1. C9H10F6O5 in P21: HSE06 calculated direct gap E_g^dir 6.68 eV, calculated band gap with SOC 6.60 eV
2. In2SnSe in I-42d: HSE06 calculated direct gap E_g^dir 0.13 eV, calculated band gap with SOC 0.00 eV
3. TeS in P212121: HSE06 calculated direct gap E_g^dir 1.68 eV, calculated band gap with SOC 1.38 eV, calculated smallest direct gap including spin–orbit coupling (SOC) 1.56 eV
4. laihunite (Fe3Si2O8): HSE06 calculated direct gap E_g^dir 1.91 eV
5. CsCd2ScBr8 in C2/m: HSE06 calculated direct gap E_g^dir 3.74 eV, calculated band gap with SOC 3.41 eV
6. Co3Tl2F8 in C2/m: r2SCAN+U+rVV10 calculated direct gap E_g^dir 3.53 eV, calculated band gap with SOC 3.22 eV
7. V3AsO9 in Cc: HSE06 calculated direct gap E_g^dir 3.40 eV, calculated band gap with SOC 3.40 eV
8. ullmannite-type IrBiSe: GW (G₀W₀@r2SCAN) calculated direct gap E_g^dir 1.47 eV, QP weight at the VBM 0.77, quasiparticle weight at the conduction band minimum 0.76, calculated smallest direct gap including spin–orbit coupling (SOC) 1.31 eV
9. Sn3P4O14 in P-1: HSE06 calculated direct gap E_g^dir 4.75 eV, calculated band gap with SOC 4.56 eV, calculated smallest direct gap including spin–orbit coupling (SOC) 4.75 eV
10. RbKPb2Cl6 in Amm2: HSE06 calculated direct gap E_g^dir 3.29 eV, calculated band gap with SOC 2.22 eV, calculated smallest direct gap including spin–orbit coupling (SOC) 2.24 eV
11. OsHoSr2O6 in C2/m: HSE06 (remark: 4f levels left out) calculated direct gap E_g^dir 2.38 eV
12. FeSi-type RuSi: HSE06 calculated direct gap E_g^dir 0.83 eV, calculated band gap with SOC 0.66 eV; vs measured: band gap 0.26 eV (electrical transport)